Crystal, Space group, System, lab value, Method, Remark, Formation energy [eV/atom]
PrCo2Ge2, I4/mmm, no spin, -, r2SCAN, -, -0.50
In3GaAl2Sb5P, "Cm, no. 8", -, -, LDA, doubtful: it includes the strain energy of another functional's geometry, -0.13
Ag3Pd, "Pm-3m, no. 221", -, -, PBEsol, -, -0.05
Sc2BrCl2, C2/m, -, -, r2SCAN+rVV10, -, -1.92
TiTa8, I4/mmm, -, -, r2SCAN, -, 0.03
BaSiN2, "Pnma, no. 62", -, -, r2SCAN, -, -1.28
Ba7H12Cl2, "P-6, no. 174", -, -, r2SCAN, -, -0.99
InSnS3, "P-31m, no. 162", -, -, r2SCAN+rVV10, -, -0.49
Rh2FeSn, "Fm-3m, no. 225", -, -, r2SCAN, -, -0.33
NbBS, "R-3m, no. 166", -, -, r2SCAN+D3(BJ)-ATM, -, -1.09
AgSbSO2F6, "P21/c, no. 14", -, -, r2SCAN, -, -1.91
CdZn3Se3Te, Ima2, -, -, GAM, -, -0.46
Sr2PdCu6Si, "R-3m, no. 166", -, -, r2SCAN, -, -0.18
Mg2CdHgSeTe3, Pm, -, -, WC, doubtful: it includes the strain energy of another functional's geometry, -0.58
orthorhombic CoP, -, -, "formation enthalpy = -35 kcal/mol, or -0.759 eV/atom (298 K)", AM05, -, -0.74
Sc2RhAl3, "R-3m, no. 166", -, -, r2SCAN, -, -0.79
C21H14BrNO, "P-1, no. 2", -, -, r2SCAN+rVV10, -, 0.01
Rb4Au2O, "I4/mmm, no. 139", -, -, r2SCAN, -, -0.62
Rb2TlSbO3, P213, -, -, r2SCAN, -, -1.47
KTlCdF4, I4mm, -, -, r2SCAN, -, -2.44
TiFePd6, "P63/mmc, no. 194", -, -, r2SCAN, -, -0.39
Ca2Pd4ZnSb3, "P-4m2, no. 115", -, -, r2SCAN, -, -0.76
SrBi2ZrO6, "R3, no. 146", -, -, PBEsol, -, -2.28
BaCaPI, "R3m, no. 160", -, -, r2SCAN, -, -1.70
CaCrF5, "C2/c, no. 15", -, -, r2SCAN+U, -, -3.56
Cr0.75Ni0.25Si, P213, random alloy, -, r2SCAN, -, -0.22
BaAgO2, "P4/mmm, no. 123", -, -, SevenNet-l3i5 (machine-learned potential), -, -1.43
ScZnAl, "Immm, no. 71", -, -, r2SCAN, -, -0.47
TbMn6Ge6, "P6/mmm, no. 191", -, -, r2SCAN, -, -0.29
delta′-Ti2N, -, -, Ti2N (P42/mnm): formation enthalpy = -397.4 kJ/mol (handbook value quoted as experimental), MS2, doubtful: it includes the strain energy of another functional's geometry, -1.35
Al2Tl2OSe3, P3m1, -, -, MACE-MPA-0 (machine-learned potential), -, -0.82
WMo2Te6, "P-6m2, no. 187", -, -, vdW-DF3-opt1, -, -0.15